Simulation summary

r2SCAN+rVV10 predicts that TlMo3S3 (P63/m) has a formation enthalpy of -0.67 eV atom⁻¹. PBEsol gives Mg4AlSe5 (I4/mmm) a formation enthalpy of -1.10 eV atom⁻¹. r2SCAN+U gives CaNiP₂O₇ (#2) a net magnetization of 0.00 μ_B/atom. r2SCAN, intrinsic part, bands filled at 300 K gives Pt2Hg (P-3m1) a collinear spin Hall conductivity from r2SCAN with spins parallel to the spin current of 295 ħ/e S/cm and a r2SCAN SHC of 1399 ħ/e S/cm. HSE06 predicts that La4Zn3O9 (Pnma) has a calculated bandgap of 3.43 eV. r2SCAN gives S-As-Te-Ge glass (15 at.% As, 9 at.% Te and 8 at.% Ge, balance S) (remark: a learned potential made the glass) a low-frequency dielectric constant of 8.802. r2SCAN+rVV10 gives sodium tetrafluoroaluminate (#63) a mass density of 3.00 g cm⁻³, a ΔE vs. competing phases of 7 meV/atom and a cohesion energy of 5.04 eV atom⁻¹. PBEsol gives fcc iridium (#225) ((111) plane strained biaxially by -0.8%) a DOS within ~0.2 eV of E_F of 0.895 states/eV per atom, an avg. Fermi velocity v_F of 8.000 10⁵ m/s, a direction-averaged Drude plasma frequency of 10.86 eV, a basal-plane Drude plasma energy ħω_p of 10.84 eV, a Drude plasma frequency for light polarized along c of 10.88 eV and a ρ × λ (directional average) of 3.665 10⁻¹⁶ Ω m². When Ir (Fm-3m) is measured, the product of resistivity and mean free path is 3.8 10⁻¹⁶ Ω m² (film, 295 K, by Fuchs' model, Fuchs-Sondheimer fit of resistivity against thickness). r2SCAN gives Y5AlSn2 (I4/mcm) a plasma frequency of 1.81 eV, a Fermi-surface rms average of v_F of 2.44 ×10⁵ m/s, a λ × ρ_0 of 40.9 ×10⁻¹⁶ Ω m², a lowest plasma frequency ω_p of 1.65 eV, a ħω_p (max) of 1.88 eV and a ρ × λ (best axis) of 39.6 ×10⁻¹⁶ Ω m². r2SCAN predicts that Hf₂N₂S (#164) has a DOS effective mass m_d* of the conduction band of 0.74 m_0, an effective conduction band density of states (300 K) of 1.6e+19 cm^-3, a spacing of the two lowest CBs of 2.06 eV, a hole effective mass of 0.48 m_0, a DOS effective mass m*_DOS (holes) of 0.47 m_0 and an effective density of states in the valence band at 300 K of 8.1e+18 cm^-3. r2SCAN gives Sr₃BAsO₃ (#194) a volume of 19.7 Å^3/atom. r2SCAN gives Ca₃Ni₂Ga₄ (#12) a formation enthalpy of -0.46 eV atom⁻¹. r2SCAN predicts that Sb-121 Moessbauer spectrometry of LaNi₂SnSb (#129) has a Sb isomer shift δ (vs. InSb) of 0.48 mm/s, a Sb Mössbauer quadrupole coupling constant e²qQ of 8.26 mm/s, a V_zz(Sb) of -18.8 ×10²¹ V/m² and an electric field gradient asymmetry η at the antimony nucleus of 0.00. r2SCAN+U gives Ba₂CoO₄ (#62) an E_above_hull of 0.0 meV/atom and a mass density of 5.61 g cm⁻³. r2SCAN predicts that Sc₂SiSe (#63) has a mean atoms-in-molecules (AIM) charge on Sc of 1.52 e, a mean atoms-in-molecules (AIM) charge on Si of -1.56 e and a mean atoms-in-molecules (AIM) charge on Se of -1.47 e. LDA predicts that CoPd₅ (#65) (magnetic ordering: UUD) has a maximum spin magnetic moment on a single atom of 2.141 Bohr magnetons. r2SCAN gives CaZrHf₂O₇ (#5) ((001) plane strained biaxially by +2%) a calculated bandgap of 4.96 eV. r2SCAN gives Y₂Co₅B₄ (#69) an elastic stiffness constant C11 of 388 GPa, an elastic stiffness constant C12 of 98.6 GPa, an elastic stiffness constant C13 of 117 GPa, an elastic stiffness constant C22 of 271 GPa, an elastic stiffness constant C23 of 151 GPa and an elastic stiffness constant C33 of 353 GPa. HSE06 predicts that Cs₂Tm₂HfTe₆ (#12) (remark: 4f levels left out) has a calculated minimum direct band gap of 1.99 eV, a calculated E_g^SOC of 1.11 eV and a calculated spin-orbit-corrected direct band-gap energy of 1.62 eV. r2SCAN predicts that dysprosium tantalate (#13) has a minimum tantalum–oxygen bond distance d_min of 1.87 angstrom and a minimum dysprosium–oxygen bond distance d_min of 2.29 angstrom. r2SCAN gives the (301) surface of Ta2Ir (P42/mnm) a surface energy γ of 3.01 J/m2. r2SCAN predicts that open-framework silicon (Si24) has an elastic stiffness constant C11 of 185 GPa, an elastic stiffness constant C12 of 51.1 GPa, an elastic stiffness constant C13 of 34.0 GPa, an elastic stiffness constant C22 of 154 GPa, an elastic stiffness constant C23 of 62.6 GPa and an elastic stiffness constant C33 of 188 GPa. r2SCAN+rVV10 gives AgP₃O₈ (#2) a formation enthalpy of -1.97 eV atom⁻¹. r2SCAN gives LuPtIn (P-62m) a Tc with μ* = 0.10 of 1.4 K and a Tc with μ* = 0.16 of 0.43 K.